DFT results

With r²SCAN+rVV10, we obtain for F-43m InP(100) on P4/nmm SnO(001) a shortest distance across of 2.40 Å.
Calculations on CaGd₂O₄ in Pnma (300 K) with DFT-r2SCAN yield a median free path (heat carriers) of 7.1 nm, a median speed (heat carriers) of 2.4 km/s and a median lifetime (heat carriers) of 3.3 ps.
Calculations on a neutral N interstitial in LaNi6Ge4 in P-6m2 (33-atom cell) with DFT-PBEsol yield a density of states within about 0.4 eV of the Fermi level of 0.558 states/eV per atom.
With r²SCAN+rVV10, we obtain for NaSbTe₂ in R3̄m a density of 5.33 g/cm³, an energy above competing phases of -31 meV/atom and a cohesive energy of 2.75 eV/atom. Experiment gives NaSbTe2 (cubic, Fm-3m) a density of 5.24 g/cm³ (calculated from lattice parameters; quenched, metastable).
Calculations on Hf₂Ru₃Sb₂ in R3m (300 K) with DFT-r2SCAN yield a median free path (heat carriers) of 42 nm, a median speed (heat carriers) of 2.6 km/s and a median lifetime (heat carriers) of 16 ps.
With r²SCAN+rVV10, we obtain for Cs₃ScNp₂S₆ in C2/m a nearest neighbours (Sc–S) of 2.65 Å, a nearest neighbours (Np–S) of 2.82 Å and a nearest neighbours (Cs–S) of 3.43 Å.
With r²SCAN+U, we obtain for CuWO₄ in P2₁/c a mean Bader basin volume (Cu) of 9.4 Å³, a mean Bader basin volume (W) of 8.6 Å³ and a mean Bader basin volume (O) of 12.0 Å³.
With DFT-r2SCAN, we obtain for Zr₂PdP₃ in P4̄m2 a density of states within about 0.2 eV of the Fermi level of 0.318 states/eV per atom.
With r²SCAN+U, we obtain for CaCr₄O₈ in R3̄m an electrons per atom (filled shells, Cr 3d) of 4.0, a band centre from the Fermi level (filled shells, Cr 3d) of -2.74 eV, an electrons per atom (filled shells, O 2p) of 5.0 and a band centre from the Fermi level (filled shells, O 2p) of -3.49 eV.
With DFT-HSE06, we obtain for interstitial H in Ca3SiO in Imma a transition level above valence band (+1/0) of 0.59 eV and a transition level below conduction band (+1/0) of 0.00 eV.
Calculations on an O-site vacancy (VO) in Bi₁₄O₁₆(SeO₄)₅ in C2 (Wyckoff position 4c at (0.23, 0.22, 0.31)) with DFT-HSE06 (remark: further charges may be stable) yield a transition level above valence band (+2/0) of 2.71 eV and a transition level below conduction band (+2/0) of 1.15 eV.
Calculations on Ni5SnO4(BO3)2 in Pnma with r²SCAN+U shifted to the HSE06 gap yield a refractive index at 589 nm (along a) of 2.00, a refractive index at 589 nm (along b) of 1.95 and a refractive index at 589 nm (along c) of 1.96.
With MS-B86bl, we obtain for V3Au5 in Amm2 a net moment of 0.85 μB/atom.
With DFT-r2SCAN, we obtain for BaZn(CO3)2 in R-3 (remark: has imaginary modes) an electronic permittivity of 2.90, a refractive index of 1.70, a birefringence of 0.190, a reflectance below the gap of 0.068, an electronic polarisability of 11.5 Å³ per formula unit and a highest polar longitudinal frequency of 1552 cm-1.
Calculations on holes in LaCoAl4 in Pmma with r²SCAN + SOC (remark: The undoped crystal's own electrons and holes change the coefficient by 10 μV/K or more up to 10²⁰ per cm³ at 300 K, up to 10²¹ at 600 K and up to 10²¹ at 900 K, and the second set's often at heavier doping and lower temperature too. Those values, of which some even have their sign reversed, hang on the overlap, and on giving electrons and holes the same relaxation time. HSE06 gives these bands no gap) yield a Seebeck coefficient at 900 K (doping 1e+18 per cm³) of -8 μV/K, a Seebeck coefficient at 900 K (doping 1e+19 per cm³) of -8 μV/K, a Seebeck coefficient at 900 K (doping 1e+20 per cm³) of -5 μV/K and a Seebeck coefficient at 900 K (doping 1e+21 per cm³) of 22 μV/K.
Calculations on CaAl₂P₂ in P6₃/mmc with DFT-PBEsol yield an elastic constant C33 of 132.0 GPa, an elastic constant C44 of 41.47 GPa, a Poisson's ratio (Hill average) of 0.231, a longitudinal speed of sound in a polycrystal of 7.364 km/s, a transverse speed of sound in a polycrystal of 4.357 km/s and an elastic Debye temperature of 520.9 K.
With DFT-r2SCAN, we obtain for NdNiAl in P6̄2m a reflectance (450 nm) of 55 %, a reflectance (550 nm) of 57 %, a reflectance (633 nm) of 55 % and a reflectance (650 nm) of 55 %.
With r²SCAN+rVV10, we obtain for cubic CdS(110) on a tetragonal Bi₂O₂Se(103) substrate a work of separation of 0.73 J/m², a shortest distance across of 2.24 Å and an interface dipole of 0.52 eV.
With r²SCAN + SOC, we obtain for Sr₃Bi₂ in R3̄ (remark: The undoped crystal's own electrons and holes change the coefficient by 10 μV/K or more up to 10¹⁸ per cm³ at 300 K, up to 10¹⁹ at 600 K and up to 10¹⁹ at 900 K, and the second set's often at heavier doping and lower temperature too. Those values hang on the gap, and on giving electrons and holes the same relaxation time. r2SCAN usually makes a gap too narrow. HSE06 gives these bands a gap of 0.25 eV) a undoped conductivity over relaxation time (a, 300 K) of 0.030 ×10¹⁸ per Ω m s, a undoped conductivity over relaxation time (a, 600 K) of 0.41 ×10¹⁸ per Ω m s, a undoped conductivity over relaxation time (a, 900 K) of 1.2 ×10¹⁸ per Ω m s, a undoped conductivity over relaxation time (c, 300 K) of 0.099 ×10¹⁸ per Ω m s, a undoped conductivity over relaxation time (c, 600 K) of 1.1 ×10¹⁸ per Ω m s and a undoped conductivity over relaxation time (c, 900 K) of 3.1 ×10¹⁸ per Ω m s.
Calculations on TlTaS3 in Pnma (on the r2SCAN structure) with LAK yield a computed least direct gap of 0.94 eV. As measured, it has an optical gap of 0.78 eV (at an unstated temperature).
With HSE06 + SOC, we obtain for holes in TiGe₂O₆ in C2/c a highest power factor over relaxation time (300 K) of 14 ×10¹⁰ W/(m K² s), a highest power factor over relaxation time (600 K) of 20 ×10¹⁰ W/(m K² s) and a highest power factor over relaxation time (900 K) of 21 ×10¹⁰ W/(m K² s).
Calculations on Ba2SeICl in P3m1 with r²SCAN+rVV10 yield an electron density of states mass of 0.59 m_e, an effective density of conduction states at 300 K of 1.1e+19 per cm³, a distance to the next conduction band of 0.27 eV, a hole mass of 7.3 m_e, a hole density of states mass of 21 m_e and an effective density of valence states at 300 K of 2.4e+21 per cm³.
Calculations on MnSb₂O₆Te in C2/c with r²SCAN+U yield a mean Bader basin volume (Mn) of 11.1 Å³, a mean Bader basin volume (Sb) of 19.1 Å³, a mean Bader basin volume (O) of 13.7 Å³ and a mean Bader basin volume (Te) of 17.9 Å³.
Calculations on Sr2TiSnO6 in Pmm2 with DFT-HSE06 yield a computed band gap of 3.96 eV.